First-principles data

Within rVV10, Ti2Sn3S6Se4 [C2/m] is found to have a DOS near E_F (about ±0.4 eV) of 0.267 states/eV per atom, a Hill-averaged shear modulus G_H of 17.09 GPa, a modulus of elasticity (Hill average) of 43.94 GPa and a VRH Poisson's ratio of 0.285.
Ag₃La₄Sc [Pmmm] was studied in DFT-r2SCAN, where its heat of formation equals -0.15 eV/atom.
CsTi3F9 [C2/m] was studied in r²SCAN+U, where its average volume per atom equals 15.7 Å³/atom.
Within DFT-r2SCAN, MgAg3Sn2 [Cmcm] is found to have an avg. Bader vol. (Mg) of 7.2 Å³, an avg. Bader vol. (Ag) of 23.2 Å³ and an avg. Bader vol. (Sn) of 25.4 Å³.
A nanosheet of CaI₃Tl [P2₁/m] (layer count 2) was studied in SOGGA, where its surface electron affinity equals 2.73 eV.
Within DFT-r2SCAN, AlPdRuZn [F4̄3m] is found to have a reflectance at a wavelength of 450 nm of 48 %, a reflectance at a wavelength of 550 nm of 51 %, a reflectance at a wavelength of 633 nm of 49 % and a reflectance at a wavelength of 650 nm of 50 %.
Within DFT-r2SCAN, Cu₂HgS₃SnTe [Cm] (temperature: 300 K) is found to have a median phonon MFP for thermal transport of 46 nm, a κ-weighted median phonon speed of 1.7 km s⁻¹ and a median τ_ph (heat carriers) of 24 ps.
Within MACE-MPA-0 (machine-learned potential), M-type GdO₄Ta is found to have an average volume per atom of 13.0 Å³/atom. Measurements on GdO4Ta (P2/c) find a volume of 12.61 Å³/atom (diffraction).
LaGdS2 [R-3m] was studied in DFT-r2SCAN, where its worst-axis ρ_0λ equals 15.1 ×10⁻¹⁶ Ω m².
AgCY₂ [R3̄m] was studied in DFT-r2SCAN, where its magnetic moment per atom equals 0.18 μB/atom.
Within DFT-r2SCAN, BaNb₄O₆ [P4/mmm] (temperature: 600 K) is found to have a median phonon MFP for thermal transport of 8.8 nm, a κ-weighted median phonon speed of 2.9 km s⁻¹ and a median τ_ph (heat carriers) of 3.5 ps.
Within r²SCAN+rVV10, Fm-3m Al(111) on Ia-3 Lu2O3(110), fit 4 is found to have a minimum atom–atom distance between film and substrate of 1.82 angstrom and an interface dipole of 2.16 eV.
CuGa₂InLa [I4̄m2] was studied in MACE-MPA-0 (machine-learned potential), where its minimum optical phonon frequency ω_min at the Γ point (imaginary modes negative) equals 31.94 cm^-1.
IrNiO₆Pt [P3̄1c] was studied in r²SCAN+U, where its Ni 3d PDOS at E_F (states/eV/Ni atom) equals 0.026, its Pt 5d PDOS at E_F (states/eV/Pt atom) equals 0.21, its Ir 5d PDOS at E_F (states/eV/Ir atom) equals 0.20 and its O 2p PDOS at E_F (states/eV/O atom) equals 0.12.
Within DFT-HSE06, Gd₃NOTe₂ [Pnma] is found to have a calculated band gap of 1.69 eV.
Li migration by the interstitial mechanism in GaN [P63mc] (wurtzite, charge +1) was studied in DFT-HSE06, where its energy barrier for migration along [0 0 1] equals 1.18 eV.